compound  space group  system  experimental value  method  remark  result
Zr3Co2Al5  P4/mbm  -  -  r²SCAN  -  formation energy per atom -0.56 eV per atom
Cs3ZnMn2Cl9  R3m  -  -  r2SCAN+U+rVV10  -  energy offset ΔE to the next same-spin valence band 0.01 eV
ilmenite-type MgGeO3  R-3  interstitial Ge  -  HSE06  further charges may be stable  (+1/0) CTL above the VBM 4.02 eV; (+1/0) CTL below the CBM 1.91 eV
KAgCd2Cl6  C2/c  -  -  r2SCAN+rVV10  -  formation energy per atom -1.37 eV per atom
ordered InAl0.5Ga0.5BN3  P1  -  -  PBEsol  -  transverse sound velocity vt of the polycrystalline aggregate 3.773 km/s; Debye temperature from elastic constants 562.3 K
BaGeS3  P21/c  -  BaGeS3 (orthorhombic): density = 3.8 g/cm³  r2SCAN+rVV10  -  G-modulus 15.3 GPa; E 40.4 GPa; Poisson's coefficient ν 0.32; density 4.09 g/cm^3; hydrostatic bulk modulus 37.6 GPa; elastic anisotropy (universal index) 2.1
thortveitite (Sc2Si2O7)  -  at 6 GPa  Sc2Si2O7 (C2/m) at ambient pressure: volume = 11.47 Å³/atom (diffraction)  rigid-ion Morse (force field)  -  mean atomic volume 11.3 Å3/atom
monolayer ZrS3 on Ru(10-11)  -  -  -  r2SCAN+rVV10 with HSE06 band edges  the sheet didn't stay whole; this method failed a lab check: a barrier's change between two contacts, against spectra  Schottky barrier to the conduction band 0.128 eV; Schottky barrier to the valence band 1.896 eV